According to r2SCAN, orthorhombic rubidium rhodium neptunium sulfide RbRhNp2S4 [Cmcm, orthorhombic] has a DOS(E_F) of 0.38 per eV per atom. According to r²SCAN + spin-orbit coupling, free carriers (electrons) in tetragonal silver gallium aluminum telluride Ag2GaAlTe4 [I-4, tetragonal] has a maximum power factor divided by relaxation time at room temperature of 4.3 ×10¹⁰ W/(m K² s), a maximum power factor divided by relaxation time at 600 K of 14 ×10¹⁰ W/(m K² s) and a maximum power factor divided by relaxation time at 900 K of 25 ×10¹⁰ W/(m K² s). According to r2SCAN, a random alloy of Zn0.125Mg0.875GeP2 [I-42d] has a cell volume per atom of 22 Å³/atom. At the r2SCAN level, hexagonal tantalum vanadium silicide Ta2V3Si(10-10) surface [P6_3/mmc, hexagonal] (terminated by 2 V, with Ta2V beneath) shows a WF of 3.9 eV. At the r2SCAN level, triclinic bismuth ruthenium oxide Bi4Ru2O11 [P-1, triclinic] shows a band gap pressure coefficient of -13.0 meV/GPa, a calculated hydrostatic deformation potential of the gap (dE_g/dlnV) of 1.32 eV, a calculated direct-gap volume deformation potential a_V of 1.59 eV, a relative change in magnetic moment per unit volumetric strain, (dM/M)/(dV/V) of 0.23 and a bulk modulus B of 101 GPa. At the r²SCAN+rVV10 level, orthorhombic strontium protactinium selenide Sr2PaSe4 [Pbam, orthorhombic] shows a Pa 6d electron count per atom (filled states) of 2.4, a Pa 5f electron count per atom (filled states) of 1.8, an occupied Pa 5f band center relative to the valence band maximum of -1.00 eV, a Se 4p electron count per atom (filled states) of 4.9 and an occupied Se 4p band center relative to the valence band maximum of -3.03 eV. At the r2SCAN level, orthorhombic AsBiMg2O6 [Pnma, orthorhombic] shows a mass density of 5.46 g/cc, a formation energy with respect to competing phases of 8 meV atom⁻¹ and an E_coh per atom of 4.65 eV/atom. At the HSE06+D3 level, rhombohedral BiFeO3 [R3c] shows a bulk modulus K of 120 GPa. Experiment gives it a bulk modulus of 100 GPa (powder, synchrotron XRD in a diamond anvil cell at room temperature). At the MACE-MPA-0 (a learned potential that was trained on PBE), at its own relaxed structure and not DFT's level, monoclinic erbium chloride [C2/m, monoclinic] shows a cell volume per atom of 35 Å³/atom. At the r²SCAN+rVV10 level, monoclinic phosphorus [Pm, monoclinic] shows an electron effective mass of 0.69 m_0. In experiments on P (black phosphorus, Cmce), the electron mass is 0.362 m_e (single crystal, cyclotron mass, field perpendicular to ab plane, 1.3-3.2 meV, cyclotron resonance). At the r²SCAN with HSE06 band edges level, a F self-interstitial in orthorhombic barium hafnium fluoride Ba3HfF10 [Cmcm, orthorhombic] shows a (+/0) CTL above the VBM of 1.02 eV, a (+/0) CTL below the CBM of 7.93 eV, a (0/−) CTL above the VBM of 1.65 eV and a (0/−) CTL below the CBM of 7.31 eV. According to r2SCAN, orthorhombic strontium yttrium gallium sulfide Sr2YGaS5 [Cmc2_1, orthorhombic] has a bulk modulus K of 49 GPa. According to r²SCAN shifted to the HSE06 gap, orthorhombic barium tin oxide BaSn2O3 [Cmcm, orthorhombic] has a calculated absorption onset energy minus bandgap of 0.19 eV, a photon energy hν at the 10 per micron onset of direct absorption of 2.65 eV, a direct optical absorption coefficient α at λ = 589 nm of 4.2 per μm and a maximum theoretical PV efficiency for a 0.5-micrometer-thick absorber (direct absorption only) of 25.9 %. At the r²SCAN+rVV10 level, ScB12 (111) covered by TaS2 (0001) shows an interface separation energy of 1.52 J/m², a shortest interatomic distance across the interface of 1.90 angstrom and a ΔΦ (TaS2 relative to ScB12) of 1.04 eV. At the r²SCAN with HSE06 band edges level, a Si vacancy defect in gamma-yttrium disilicate [P2_1/c, monoclinic] shows a (+/0) CTL above the VBM of 2.19 eV, a (+/0) CTL below the CBM of 4.53 eV, a (0/2−) CTL above the VBM of 2.52 eV, a (0/2−) CTL below the CBM of 4.21 eV, a (3−/4−) CTL above the VBM of 3.90 eV and a (3−/4−) CTL below the CBM of 2.83 eV. According to HSE06, CaNb2S6 [C2/m] (-3% uniaxial strain along [100]) has a cell volume per atom of 24 Å³/atom. At the PBEsol level, tetragonal strontium zinc aluminum silicide SrZn2AlSi(100) surface [I4mm, tetragonal] (4.2 Å film) shows a γ_surf of 1.0 J/m². According to B3LYP, monoclinic C6H11I3N2O [P2_1/c, monoclinic] (at 2 GPa) has a calculated VBM–CBM gap of 3.2 eV. At the r2SCAN level, Ba3Pt3Ga8 [Immm] shows a formation energy of -0.7 eV/atom. At the PBEsol level, hexagonal Sc-Ir-Rh-Ga compound Sc3IrRh2Ga3 [P-62m, hexagonal] (remark: doubtful) shows a D(E) averaged from about 0.2 eV below to about 0.2 eV above E_F of 0.609 states/eV per atom. At the r²SCAN+rVV10 level, monoclinic thallium iron selenide TlFeSe2 [C2/m, monoclinic] shows an electric field gradient (EFG) V_zz at thallium nuclei of 5.60 ×10²¹ V/m², a η of the EFG at Tl of 0.92, an electric field gradient (EFG) V_zz at iron nuclei of -1.79 ×10²¹ V/m² and a η of the EFG at Fe of 0.33. According to r2SCAN, the interface between Cd and InAlP2 (110) has an interfacial energy σ of 0.569 J/m². According to MACE-MPA-0 (machine-learned potential), tetragonal Ag2NiO2Se2Sr2 [I4/mmm, tetragonal] has a lowest optical phonon frequency at Γ (imaginary shown as negative) of -101.7 cm⁻¹. At the r2SCAN level, cubic thallium magnesium vanadium oxide TlMgVO4 [F-43m, cubic] shows an electron effective mass of 1.80 m_0.